When Co3Sn2S2 (R-3m) is measured, the volume is 15.54 Å³/atom (diffraction).
Q: What does MS2 give for Co3Sn2S2 [R-3m]?
A: The average volume per atom is 15.5 Å³/atom.

Q: What does r2SCAN+rVV10 give for AlCsSbH [R3m, rhombohedral]?
A: The average volume per atom is 28.9 Å³/atom.

Task: estimate the PET-OMat-S+D3(BJ) (machine-learned potential) result for Sn2SiGeSe8 [P-1, triclinic].
Answer: average volume per atom 23.9 Å³/atom

Q: What does r2SCAN+rVV10 give for CsCeCl5 [C2/c]?
A: The average volume per atom is 31.8 Å³/atom.

Q: What does PBEsol give for Pb5S2SeTe2 [I4mm, tetragonal] ((110)-plane biaxial strain: +3%)?
A: The average volume per atom is 31.4 Å³/atom.

Q: What does LDA give for BaSrSe2O8 [P-3m1]?
A: The average volume per atom is 17.7 Å³/atom.

Task: estimate the r2SCAN+U+rVV10 result for PtMnCl6 [C2, monoclinic].
Answer: average volume per atom 23.9 Å³/atom

When C12H4Cl4S4 (P21/c) is measured, the volume is 14.94 Å³/atom (123 K, diffraction).
Task: estimate the r2SCAN+rVV10 result for C12H4Cl4S4 [P21/c, monoclinic].
Answer: average volume per atom 14.4 Å³/atom

Task: estimate the r²SCAN result for Ge2Sn7C3 [Cm, monoclinic].
Answer: average volume per atom 22.3 Å³/atom

Task: estimate the HSEsol result for Ti4La2O11 [P21, monoclinic].
Answer: average volume per atom 11.1 Å³/atom

Task: estimate the PBEsol result for PuIr2Si2 [P4/nmm] (+1.5% uniaxial strain along [110]) (remark: not the ground state).
Answer: average volume per atom 16.5 Å³/atom

Task: estimate the r²SCAN result for In2Ag3Ni [P-3m1, trigonal].
Answer: average volume per atom 17.4 Å³/atom

Task: estimate the r2SCAN+D3(BJ) result for C7H3F2P [P21/m, monoclinic].
Answer: average volume per atom 13.0 Å³/atom

In the lab, AlAs (F-43m) shows a volume of 22.67 Å³/atom (diffraction).
Q: What does r²SCAN give for B8 aluminium arsenide?
A: The average volume per atom is 18.1 Å³/atom.

Q: What does r²SCAN give for Ag3Mg3Sc4 [P4mm, tetragonal]?
A: The average volume per atom is 20.9 Å³/atom.

Task: estimate the MACE-MPA-0 (machine-learned potential) result for AlPd2Nb [P4/mmm, tetragonal] (under 6 GPa pressure).
Answer: average volume per atom 14.7 Å³/atom

Task: estimate the r²SCAN result for Zr5N2 [C2/c, monoclinic].
Answer: average volume per atom 17.3 Å³/atom

Q: What does HISS+SOC give for ordered In0.5Al0.5P [P-4m2, tetragonal]?
A: The average volume per atom is 22.6 Å³/atom.

Q: What does r²SCAN give for ZnHg2PbSe4 [Pm, monoclinic]?
A: The average volume per atom is 28.7 Å³/atom.

Task: estimate the r2SCAN+rVV10 result for TiSnO4 [Cmmm].
Answer: average volume per atom 11.2 Å³/atom

As measured, Na3POS3 (Cmc21) has a volume of 20.36 Å³/atom (diffraction).
Q: What does r²SCAN give for Na3POS3 [Cmc21]?
A: The average volume per atom is 20.2 Å³/atom.

Q: What does HSE06+D3 give for C6H16Al2Cl4N2 [P-1, triclinic] (-1% [010] uniaxial strain)?
A: The average volume per atom is 11.4 Å³/atom.

Q: What does r²SCAN give for Nb2Ba2O5 [I4/mmm, tetragonal]?
A: The average volume per atom is 15.2 Å³/atom.

Q: What does PBEsol give for WTl6O12 [R-3, rhombohedral]?
A: The average volume per atom is 13.6 Å³/atom.